Formula  Symmetry  System  Functional  Remark  Result  experiment
GeTa2O6  C2/c  -  r²SCAN  -  V/N 12.6 Å³ per atom  -
CsRbK2I4  P2/m  -  BEEF-vdW  -  harmonic mean of the directional hole effective masses 1.335 mₑ; G_Hill 5.35 GPa; Young's modulus (Voigt–Reuss–Hill average) 13.65 GPa; Hill-averaged Poisson ratio 0.275; longitudinal acoustic velocity (polycrystalline average) 2.333 km s⁻¹  -
BaMg2Sb2  P-3m1  -  HSE  -  net spin moment 0.00 Bohr magnetons per atom  -
ordered Mg0.5Zn1.5RhSi  P3m1  -  r²SCAN  -  shear modulus 69.0 GPa; tensile modulus 177 GPa; Poisson ratio (ν) 0.28; ρ 6.73 g cm⁻³; bulk modulus of elasticity 130 GPa; universal anisotropy index A^U 0.37  -
Rh2TbGe2  I4/mmm  -  r²SCAN  -  maximum phonon frequency 281 cm-1; phonon band centre 164 cm-1; Debye temperature from the mean lattice vibrational frequency 315 K; largest frequency gap in the phonon band structure 30 cm-1; zero-point energy 30.5 meV atom⁻¹; specific isochoric heat capacity cv at T = 298 K 0.230 J/g·K  -
monoclinic Cu2SiS3  Cc  (010) surface, ending in S over CuSiS, from the bulk band edges  HSE  -  surface electron affinity (EA) 3.52 eV  -
alpha-Sn2P2O7  P21/c  -  r²SCAN  -  conduction-band density-of-states effective mass 1.4 mₑ; CB effective density of states at 300 K 3.9e+19 per cm³; energy of the next conduction band above the lowest one 0.00 eV; hole effective mass 1.7 mₑ; m*_DOS,h 2.7 mₑ; Nv at 300 K 1.1e+20 per cm³  -
cristobalite-type BAsO4  -  antisite B on the As sublattice  r2SCAN with HSE06 band edges  further charges may be stable  ZPL energy for hole capture by the -2 charge state 3.74 eV; Franck–Condon relaxation energy on hole trapping by the -2 charge state 0.82 eV; average vibrational quantum for hole capture by a center of charge -2 113 meV; Huang–Rhys factor (lower bound) for hole capture in the -2 charge state 7.2; crossing-point barrier for nonradiative multiphonon hole capture by the center in charge state -2 2.60 eV; peak emission energy Eem for hole capture at charge -2 (if radiative) 2.92 eV  -
Pt2NbAl  P63/mmc  -  r²SCAN  -  heat of formation -0.86 eV atom⁻¹  -
NbCa2O3N  Cmc21  n-type carriers  r2SCAN+SOC  -  thermoelectric power (TEP) at 900 K with doping of 1e+18 per cubic centimetre -742 uV/K; thermoelectric power (TEP) at 900 K with doping of 1e+19 per cubic centimetre -544 uV/K; thermoelectric power (TEP) at 900 K with doping of 1e+20 per cubic centimetre -348 uV/K; thermoelectric power (TEP) at 900 K with doping of 1e+21 per cubic centimetre -169 uV/K  -
CuNiCoSi  F-43m  -  r²SCAN  -  Co-3d N(EF) per eV per Co atom 0.38; Ni-3d N(EF) per eV per Ni atom 0.27; Cu-3d N(EF) per eV per Cu atom 0.12; Si-3p N(EF) per eV per Si atom 0.19  -
zinc-blende InP  -  complex formed by N substituting for P and antisite P on the In sublattice  HSE  shallow levels aren't counted  highest thermodynamically stable charge state 2 e; lower limit of the stable charge-state range 0 e  -
PdGeSeS2  C2/m  N on S's site, site 4i at 0.13 0 0.96  r2SCAN+rVV10 with HSE06 band edges  -  unpaired-spin count for q = 0 1; unpaired-spin count for q = -1 0.00  -
In2Al5As4Bi3  R3m  -  PET-OMat-S (machine-learned potential)  -  lowest zone-center optical phonon frequency (negative if imaginary) 19.41 cm-1  -
RbO4  Cmce  -  HSE  -  largest absolute integrated magnetization in any O atomic sphere 0.46 μB  -
ZnSc3  P63/mmc  -  r²SCAN  -  Bader volume averaged over Sc sites 15.8 Å³; Bader volume averaged over Zn sites 33.8 Å³  -
Ga2MnNb6  P-62m  -  r²SCAN  -  imaginary part of the dielectric constant due to interband transitions at 3 eV 20; imaginary part of the dielectric constant due to interband transitions at 5 eV 12  -
FeFr2S2  Ibam  -  r2SCAN+rVV10  -  V/N 32.5 Å³ per atom  -
chalcopyrite GaCuSe2  -  -  PET-OMat-S (machine-learned potential)  -  V/N 22.6 Å³ per atom  volume = 21.76 Å³/atom (293 K, diffraction)
MoSI  F-43m  -  r²SCAN  -  main component Vzz of the EFG tensor at Mo 1.61 ×10²¹ V/m²; η of the EFG at Mo 0.00; Mo NQCC (absolute value) 0.854 MHz; Mo NQR frequency ν_NQR (highest line) 0.256 MHz; main component Vzz of the EFG tensor at S -4.55 ×10²¹ V/m²; η of the EFG at S 0.00  -
In2Se3  Cc  temperature: 600, bands: hse06, carriers: holes, doping: 19  phonons at Γ and the response to a field (r2SCAN+rVV10)  -  DC dielectric constant specified in the AMSET settings 11.3; effective polar optical phonon energy 18 meV  -
LuNbO4 (010) grown on PtS (112), fit 2  -  -  r2SCAN+rVV10 with HSE06 band edges  -  valence band offset ΔEv (positive if lower in PtS) -3.17 eV; conduction band offset ΔEc (positive if lower in PtS) 0.466 eV  -
ordered Ba0.5Sr0.5O  P4/mmm  -  r²SCAN  has imaginary modes; without LO-TO splitting  top zone-centre optical mode 286 cm-1  -
Ti2S  P63/mmc  -  optB88-vdW  -  V/N 16.2 Å³ per atom  Ti2S (Pnnm): volume = 14.72 Å³/atom (diffraction)